Simulation summary

compound  symmetry  case  theory  remark  result  lab value
Ti2SnC MAX phase  P63/mmc  -  DFT (LDA)  -  average DOS within approximately ±0.2 eV of the Fermi level 0.435 states/eV per atom  -
RbVF$_{3}$  #221  -  DFT-r2SCAN  -  average volume per atom 15 Å³/atom  volume = 14.63 Å³/atom (diffraction)
BaIn$_{2}$Te$_{4}$  #40  -  r2SCAN+rVV10  -  average volume per atom 38 Å³/atom  -
anatase TiO$_{2}$  #141  at 7.5 gigapascals  DFT-HSE06  -  calculated energy band gap 3.6 eV  TiO2 (anatase, I41/amd) at ambient pressure: band gap = 3.18 eV
NaLiTa$_{2}$O$_{6}$  #146  -  DFT-PBE  doubtful: it includes the strain energy of another functional's geometry  ΔE$_{f}$ -2.6 eV per atom  -
KNaCu$_{5}$P$_{3}$  #160  -  r2SCAN+rVV10, from the optical spectrum  -  plasma frequency of the Drude term 4.43 eV  -
RbNaRuO$_{3}$  #63  -  DFT-r2SCAN  -  average volume per atom 15 Å³/atom  -
Ca2TeSe  P4/mmm  -  DFT-PBEsol  -  calculated lowest direct bandgap 1.434 eV  -
ordered Sc$_{0.5}$In$_{0.5}$N  #129  -  SevenNet-0 (machine-learned potential)  -  ΔE$_{f}$ -0.8 eV per atom  -
Na2La2SnGe  Pmm2  -  DFT-r2SCAN  -  crystallographic density D$_{x}$ 4.97 g/cm3; cohesive energy E$_{c}$ 3.45 eV per atom; total DOS at the Fermi energy 0.063 per eV per atom  -
RuLaBa2O6  R-3  transition: Néel  r2SCAN linear response  -  θ$_{CW}$ (linear response) -183 K  -
ZrPd$_{2}$  #12  spin polarisation off  DFT-r2SCAN  -  crystallographic density D$_{x}$ 9.72 g/cm3; cohesive energy E$_{c}$ 5.35 eV per atom; total DOS at the Fermi energy 0.456 per eV per atom  -
CsGeTaS$_{5}$  #2  -  r2SCAN+rVV10  -  ΔE$_{f}$ -1.0 eV per atom  -
TmTl$_{9}$  #123  -  DFT-r2SCAN  4f moments left out; the magnetic order is undecided  maximum magnetic moment on an individual atom 0.18 μ_B; saturation magnetic polarisation J$_{s}$ 0.01 T; absolute DOS spin polarization at E$_{F}$ 3 %; E(lowest non-FM order) − E(FM) 0.0 meV per magnetic atom  -
ordered Mg$_{0.5}$Zn$_{0.5}$O  #166  -1.6% uniaxial deformation along [1-100]  DFT-PBEsol  -  lattice parameter c 14.67 Å; crystallographic density D$_{x}$ 5.338 g/cm3; mean nearest-neighbor separation 2.087 Å; minimum first-shell coordination distance d$_{min}$ of O 2.081 Å; longest O bond length in the first coordination shell 2.149 Å; strain averaged over the two transverse directions 0.450 %  -
CdPbSTe  #156  -  DFT-PBEsol  -  crystallographic density D$_{x}$ 6.078 g/cm3; mean nearest-neighbor separation 2.736 Å; a 4.208 Å; lattice parameter c 8.538 Å; avg. NN distance at the Pb site (4 neighbors) 3.049 Å  -
Li$_{2}$Si$_{6}$O$_{13}$  #9  -  r2SCAN+rVV10  without LO-TO splitting  maximum zone-center phonon frequency (no LO-TO splitting) 1257 1/cm  -
LiNiSi  P4/nmm  -  DFT-r2SCAN  -  net magnetic moment μ 0.0 μ_B/atom  -
TeO$_{2}$  #113  -  DFT-r2SCAN  -  largest principal effective mass of holes 3.22 m_e; minimum same-k energy spacing between the topmost valence band and the next near the valence band maximum 1.21 eV; minimum CB to CB+1 separation ΔE$_{min}$ around the CBM 0.00 eV  -
LaIr2GeSi  I4mm  -  DFT-r2SCAN  -  intrinsic (phonon-limited) resistivity along the easy transport direction at 300 K 9.63 μΩ·cm; electrical resistivity anisotropy ratio (max/min) 3.02; phonon-limited resistivity at 77 K from the Ziman formula (r2SCAN) 2.79 μΩ·cm; r2SCAN phonon-limited TCR at 300 K 0.37 % per K; Drude momentum relaxation time at T = 300 K calculated with r²SCAN 17.0 fs; unscreened plasma frequency ω$_{p}$ from the r²SCAN functional 4.08 eV  -
Li4BeP2  P-4m2  -  DFT-HSE06  -  calculated energy band gap 1.9 eV  -
CeTh$_{2}$O$_{6}$  #164  -  the Bethe-Salpeter equation (on r2SCAN's bands)  -  BSE binding energy of the lowest singlet exciton 0.660 eV; energy of the first bright exciton relative to the lowest singlet exciton 17 meV; total oscillator strength per unit volume of the lowest-energy bright exciton 0.46 per nm³; exciton singlet–triplet splitting 111.2 meV  -
K$_{2}$ZnAc$_{2}$S$_{5}$  #156  -  DFT-HSE06  -  calculated smallest direct band-gap energy E$_{g}$,dir 2.99 eV  -
TlMnF4  C2/c  -  r2SCAN+U fit to orders, mean field  -  mean-field Curie temperature from energy mapping 71 K  -
MgSnF$_{6}$  #148  -  r2SCAN, of the electrons alone, at long wavelengths  -  optical anisotropy Δn 0.004; n 1.442  -
Rb$_{2}$ScCl$_{5}$  #123  -  r2SCAN+rVV10  -  crystallographic density D$_{x}$ 2.59 g/cm3; decomposition energy (negative if stable) 40 meV/atom; cohesive energy E$_{c}$ 3.99 eV per atom  -
VSbO4  Cc  -  at 0 K, r2SCAN  -  largest linear electro-optic coefficient at constant strain 35.67 pm/V; maximum clamped electro-optic figure of merit n³r 674.9 pm/V; constant-strain n³r normalised by the permittivity along the field for the most favourable direction 14.73 pm/V  -
Ca$_{3}$Bi  #221  -  DFT-PBE  -  net magnetic moment μ 0.0 μ_B/atom  -
LuScF$_{6}$  #225  -  PBE0  -  average volume per atom 18 Å³/atom  -
Sr2CoH6  Fm-3m  double counting: fixed, kelvin: 600  PBEsol+DMFT at 600 K with a fixed double counting  -  magnetic-ion character at the poorer band edge in DMFT, set to 0 if gapless or if a wide band determines the gap 0.0 %  -
Hf$_{3}$VN$_{4}$  #221  -  DFT-HSE06  not the ground state  net magnetic moment μ 0.3 μ_B/atom  -
Nb$_{2}$Co$_{2}$GaSb  #160  -  DFT-r2SCAN  -  ΔE$_{f}$ -0.4 eV per atom  -